Benchmark for alpha-Sn (Fd-3m)

### Band gap
| source | value | notes |
|---|---|---|
| LAK | 0.00 eV | calculated |
| GGA-PBEsol | 0.00 eV | calculated |
| r2SCAN-L | 0.00 eV | calculated |
| TM | 0.00 eV | calculated |
| SCAN | 0.00 eV | calculated |
| mBJ, on the r2SCAN structure | 0.00 eV | calculated |
| revPBE+D3(BJ) | 0.00 eV | calculated |
| r2SCAN+SOC | 0.00 eV | calculated |
| HSE | 0.00 eV | calculated |
| PBEsol+D3 | 0.00 eV | calculated |
| r²SCAN | 0.00 eV | calculated |
| WC | 0.00 eV | calculated |
| rev-vdW-DF2 | 0.00 eV | calculated |
| GGA-PBE | 0.00 eV | calculated |
| measured | 0 eV | at an unstated temperature |

### TO phonon
| source | value | notes |
|---|---|---|
| r2SCAN+rVV10 | 192 cm⁻¹ | calculated |
| r²SCAN | 188 cm⁻¹ | calculated |
| revPBE | 168 cm⁻¹ | calculated |
| PBE0 | 193 cm⁻¹ | calculated |
| vdW-DF3-opt2 | 176 cm⁻¹ | calculated |
| OFR2 | 186 cm⁻¹ | calculated |
| HSE | 194 cm⁻¹ | calculated |
| revPBE+D3 | 185 cm⁻¹ | calculated |
| GGA-PBEsol | 180 cm⁻¹ | calculated |
| rev-vdW-DF2 | 175 cm⁻¹ | calculated |
| LDA | 185 cm⁻¹ | calculated |
| rVV10 | 170 cm⁻¹ | calculated |
| optB86b-vdW | 177 cm⁻¹ | calculated |
| GGA-PBE | 172 cm⁻¹ | calculated |
| measured | 197 cm⁻¹ | α, 300 K |
| measured | 202 cm⁻¹ | diamond, zone-centre optical mode, TO and LO degenerate |

### C11
| source | value | notes |
|---|---|---|
| PW91 | 56.16 GPa | calculated |
| HSE | 69.5 GPa | calculated |
| GGA-PBE | 55.04 GPa | calculated |
| revTPSS | 61.69 GPa | calculated |
| r²SCAN | 67.24 GPa | calculated |
| r2SCAN+rVV10 | 68.8 GPa | calculated |
| BLYP | 45.8 GPa | calculated |
| CHGNet 0.3.0 (machine-learned potential) | 38.17 GPa | calculated |
| SCAN | 63.41 GPa | calculated |
| rSCAN | 66.24 GPa | calculated |
| PBE0 | 72.3 GPa | calculated |
| WC | 63.1 GPa | calculated |
| LDA | 72.09 GPa | calculated |
| vdW-DF3-opt2 | 57 GPa | calculated |
| measured | 69 GPa | cubic, single crystal |
| measured | 69.1 GPa | α (diamond cubic) |
| measured | 70 GPa | inelastic neutron scattering data |

### C12
| source | value | notes |
|---|---|---|
| r2SCAN+rVV10 | 33.4 GPa | calculated |
| LDA | 32.48 GPa | calculated |
| GFN1-xTB (tight binding) | 50.89 GPa | calculated |
| revPBE+D3 | 30 GPa | calculated |
| GGA-PBE | 26.2 GPa | calculated |
| OFR2 | 19.3 GPa | calculated |
| BLYP | 19.6 GPa | calculated |
| PBE0 | 31.3 GPa | calculated |
| GGA-PBEsol | 31.73 GPa | calculated |
| HSE | 30.5 GPa | calculated |
| r²SCAN | 31.53 GPa | calculated |
| AM05 | 29 GPa | calculated |
| rVV10 | 26.9 GPa | calculated |
| vdW-DF2 | 19.5 GPa | calculated |
| measured | 29 GPa | diamond |
| measured | 29.3 GPa | gray tin |
| measured | 33 GPa | inelastic neutron scattering data |

### Thermal expansion at 300 K
| source | value | notes |
|---|---|---|
| PET-OMAD-S (machine-learned potential) | 4.915 10⁻⁶/K | calculated |
| GGA-PBEsol | 5.508 10⁻⁶/K | calculated |
| r²SCAN | 6.3 10⁻⁶/K | calculated |
| measured | 5.3 10⁻⁶/K | α |
| measured | 5.4 10⁻⁶/K | α, diamond |
| measured | 4.7 10⁻⁶/K | 295 K, X-ray powder diffraction |

### Bulk modulus
| source | value | notes |
|---|---|---|
| GGA-PBE | 35.79 GPa | calculated |
| LAK | 35.56 GPa | calculated |
| r2SCAN+D3 | 44.4 GPa | calculated |
| rVV10 | 35.3 GPa | calculated |
| PET-OMat, Reuss's bound at 300 K, on a structure that the potential relaxed and DFT didn't | 33 GPa | calculated |
| revTPSS | 42.27 GPa | calculated |
| GGA-PBEsol | 41.94 GPa | calculated |
| HSE | 43.5 GPa | calculated |
| r²SCAN | 43.03 GPa | calculated |
| LDA | 45.66 GPa | calculated |
| rev-vdW-DF2 | 33.47 GPa | calculated |
| HSEsol | 47.7 GPa | calculated |
| PBE0 | 45 GPa | calculated |
| PET-MAD, Reuss's bound at 300 K, on a structure that the potential relaxed and DFT didn't | 37.7 GPa | calculated |
| measured | 43 GPa | diamond cubic (alpha) |
| measured | 42.6 GPa | α (diamond cubic) |